{"formula": "CdGeAsP", "sg": "Cc", "xc": "DFT (r2SCAN)", "remark": "signs depend on the cell's orientation", "piezoelectric matrix element e11 (stress-charge form) [C/m²]": -0.07, "piezoelectric matrix element e12 (stress-charge form) [C/m²]": -0.01, "piezoelectric matrix element e13 (stress-charge form) [C/m²]": -0.01, "piezoelectric matrix element e15 (stress-charge form) [C/m²]": -0.09, "piezoelectric matrix element e24 (stress-charge form) [C/m²]": 0.10, "piezoelectric matrix element e26 (stress-charge form) [C/m²]": 0.04}
{"formula": "defect chalcopyrite zinc aluminum telluride", "case": "In incorporated on the Zn sublattice, in the growth that favours it most", "xc": "r2SCAN+rVV10 with HSE06 band edges", "remark": "further charges may be stable", "formation energy ΔEf with the Fermi level at the center of the bandgap [eV]": 0.26}
{"formula": "isoferroplatinum (Pt3Fe)", "case": "-0.8% biaxial strain in the (001) plane", "xc": "DFT-PBEsol", "remark": "not the ground state", "mean atomic volume [Å^3/atom]": 14.2, "measured": "unstrained Pt3Fe (Pm-3m): volume 14.42 Å³/atom (diffraction)"}
{"formula": "GaBN2", "sg": "P-4m2", "xc": "B3LYP", "remark": "doubtful: the cell and its end members may not have kept one structure", "E_mix (ref. GaN and BN, both F-43m) [meV/atom]": 375.5}
{"formula": "2H-molybdenum disulfide", "sg": "P63/mmc", "case": "Re–H complex (Re_Mo–H_i)", "xc": "hybrid DFT (HSE06)", "metastable (+1/+2) charge transition level below the CBM [eV]": 1.08, "metastable (0/+1) charge transition level below the CBM [eV]": 1.12}
{"formula": "P3BrCl14", "sg": "I4/m", "xc": "r2SCAN+rVV10 shifted to the HSE06 gap", "direct absorption edge (α = 1 μm⁻¹) [eV]": 2.94, "calculated offset of the absorption onset above the band gap [eV]": 0.10, "direct absorption edge (α = 10 μm⁻¹) [eV]": 2.99, "absorption coefficient at 589 nm from direct transitions [per μm]": 0.00, "theoretical maximum power conversion efficiency of a 0.5 μm thick solar cell from direct absorption [%]": 4.8}
{"formula": "strontium gallium telluride (SrGa2Te4)", "sg": "Cccm", "xc": "r2SCAN and r2SCAN+rVV10", "optical permittivity ε_opt": 8.13, "phonon contribution to the static permittivity": 4.04, "index of refraction (n)": 2.85, "double refraction": 0.460, "below-bandgap Fresnel reflectance": 0.231, "electronic part of the polarisability (αel) [Å³ per formula unit]": 38.6}
{"formula": "RbOH·H2O", "sg": "Cmc21", "case": "Rb monovacancy, in the growth that favours it most", "xc": "r2SCAN with HSE06 band edges", "remark": "further charges may be stable", "formation energy ΔEf with the Fermi level at the center of the bandgap [eV]": 0.76}
{"formula": "SiAsSe", "sg": "Pnna", "case": "at 600 K", "xc": "r2SCAN+rVV10", "cubic force at classical thermal amplitudes (% of harmonic)": 21, "four-phonon percentage of the total scattering rate of heat-carrying phonons": 16, "percent of lattice heat conduction due to interband phonon tunneling": 6}
{"formula": "ScVO2(SeO3)2", "sg": "P21/c", "case": "(010) surface, ending in O over Sc", "xc": "DFT (r2SCAN)", "shift of the outer O atoms toward the vacuum, relative to the slab midplane [angstrom]": -0.07}
{"formula": "magnesium sulfate (MgSO4)", "sg": "I-4", "xc": "DFT (r2SCAN)", "minimum optical phonon frequency ω_min at the Γ point (imaginary modes negative) [1/cm]": 87.63}
{"formula": "HfFeZn2 intermetallic", "sg": "Cmcm", "xc": "DFT (r2SCAN)", "free-carrier plasma frequency [eV]": 3.71, "rms electron group velocity at EF [×10⁵ m/s]": 3.73, "interconnect figure of merit ρλ [×10⁻¹⁶ Ω m²]": 14.7, "smallest intraband plasma frequency [eV]": 3.67, "maximum plasma frequency [eV]": 3.74, "ρλ along the most favorable axis [×10⁻¹⁶ Ω m²]": 14.0}
{"formula": "zirconium nickel phosphide (ZrNi2P2)", "sg": "I4/mmm", "xc": "DFT (r2SCAN)", "average DOS within approximately ±0.2 eV of the Fermi level [states/eV per atom]": 0.338, "ħω_p (directional average) [eV]": 3.861, "in-plane Drude plasma frequency [eV]": 3.894, "c-axis Drude plasma frequency [eV]": 3.793, "ρ × λ (directional average) [10⁻¹⁶ Ω m²]": 16.39, "ρλ perpendicular to the c-axis [10⁻¹⁶ Ω m²]": 16.53}
{"formula": "Y2IrCo3", "sg": "R-3m", "xc": "r2SCAN+rVV10", "formation energy [eV per atom]": -0.37}
{"formula": "Y3AgZn2", "sg": "P-3m1", "xc": "DFT-PBEsol", "room-temperature resistivity [uOhm cm]": 61.6}
{"formula": "ZnTlGaSb2", "sg": "P4bm", "case": "no spin", "xc": "r2SCAN+rVV10", "mean atomic volume [Å^3/atom]": 26.2}
{"formula": "sodium yttrium uranium selenide (Na3Y2USe6)", "sg": "C2/m", "xc": "r2SCAN+rVV10", "formation energy [eV per atom]": -1.84}
{"formula": "rubidium sodium zirconium telluride (RbNaZrTe3)", "sg": "C2/c", "xc": "r2SCAN+rVV10", "Vzz at the Rb nucleus [×10²¹ V/m²]": -1.82, "EFG asymmetry parameter η at the Rb site": 0.59, "absolute value of the nuclear quadrupole coupling constant of rubidium [MHz]": 5.89, "highest Rb NQR frequency [MHz]": 3.11, "Vzz at the Na nucleus [×10²¹ V/m²]": -0.43, "EFG asymmetry parameter η at the Na site": 0.08}
{"formula": "NiPd3Cu4 intermetallic", "sg": "Im-3m", "xc": "DFT (r2SCAN)", "magnetization M [μ_B/atom]": 0.10}
{"formula": "UPdZn4", "sg": "F-43m", "xc": "DFT-PBEsol", "magnetization M [μ_B/atom]": 0.50}
{"formula": "Cu2MgGeTe3Se", "sg": "Cm", "xc": "GW (G₀W₀@r2SCAN)", "calculated energy gap [eV]": 0.67}
{"formula": "Zn2SnTe4", "sg": "P-42m", "case": "at 300 K", "xc": "r2SCAN+rVV10", "intragranular κ_lat along the a axis (grain size 100 nm) [W m⁻¹ K⁻¹]": 2.7, "intragrain lattice thermal conductivity along b for a grain size of 100 nm [W m⁻¹ K⁻¹]": 2.7, "single-grain lattice thermal conductivity κl (c axis, 100 nm grain) [W m⁻¹ K⁻¹]": 3.1}
{"formula": "ScGaAl2N4", "sg": "Pmm2", "case": "+2% biaxial strain in the (001) plane", "xc": "DFT (r2SCAN)", "maximum distance from Al to its first-shell neighbors [angstrom]": 1.926, "strain perpendicular to the (001) plane [%]": -2.588}
{"formula": "promethium(III) chloride (PmCl3)", "sg": "P63/mmc", "xc": "hybrid DFT (HSE06)", "remark": "4f levels left out", "calculated energy gap [eV]": 4.41}
{"formula": "ordered Hf1.5Ti0.5Zr2N", "sg": "Fmmm", "xc": "PET-MAD-S 1.6 (machine-learned potential)", "Voigt–Reuss–Hill shear modulus [GPa]": 59.89, "E_Hill [GPa]": 155.3, "frequency of the highest optical mode at Γ in the computed cell [1/cm]": 556.7, "E_mix (ref. Hf2Zr2N and Ti2Zr2N, both P4/mmm) [meV/atom]": 0.320, "Poisson's ratio (Hill)": 0.297, "longitudinal sound velocity vl (polycrystalline) [km s⁻¹]": 4.780}
{"formula": "Pt2Al intermetallic", "sg": "Fm-3m", "xc": "DFT (r2SCAN)", "remark": "without LO-TO splitting", "ω_max(Γ) [1/cm]": 358}
{"formula": "ordered RbO4I0.5Br0.5", "sg": "I-4m2", "case": "at 5 GPa", "xc": "HSEsol", "calculated min. direct gap [eV]": 4.609}
{"formula": "ordered CdSnSb0.5P1.5", "sg": "C2", "case": "Sn antisite on the Cd site", "xc": "hybrid DFT (HSE06)", "remark": "further charges may be stable", "(+1/+2) charge transition level above the VBM [eV]": 0.77, "(+1/+2) charge transition level below the CBM [eV]": 0.03, "(0/+1) charge transition level above the VBM [eV]": 0.80, "(0/+1) charge transition level below the CBM [eV]": 0.00}
{"formula": "ZnSr2TeO6", "sg": "C2/m", "xc": "DFT (r2SCAN)", "density [g cm⁻³]": 6.13, "energy relative to the most stable decomposition products [meV/atom]": 6, "cohesive energy [eV per atom]": 4.67}
{"formula": "mercury cadmium selenide (HgCd2Se3)", "sg": "Cc", "case": "p-type carriers", "xc": "HSE06 with spin–orbit coupling", "thermoelectric power at 600 K and a carrier density of 1e+18 cm⁻³ [uV/K]": 592, "thermoelectric power at 600 K and a carrier density of 1e+19 cm⁻³ [uV/K]": 396, "thermoelectric power at 600 K and a carrier density of 1e+20 cm⁻³ [uV/K]": 210, "thermoelectric power at 600 K and a carrier density of 1e+21 cm⁻³ [uV/K]": 83}
{"formula": "BaInIO6", "sg": "P312", "case": "at 300 K", "xc": "DFT (r2SCAN)", "phononic part of the thermal conductivity [W m⁻¹ K⁻¹]": 4.2, "kL (no isotope scattering) [W m⁻¹ K⁻¹]": 4.2, "κ_lat (grain size 100 nm) [W m⁻¹ K⁻¹]": 3.1, "phonon thermal diffusivity [mm²/s]": 2.1, "isochoric volumetric heat capacity [MJ/(m³ K)]": 1.95, "heat-capacity-weighted mean anharmonic linewidth relative to frequency (%)": 1.5}
{"formula": "copper zinc silicide (Cu4Zn5Si)", "sg": "C2/m", "xc": "DFT (r2SCAN)", "DOS(EF) [per eV per atom]": 0.26}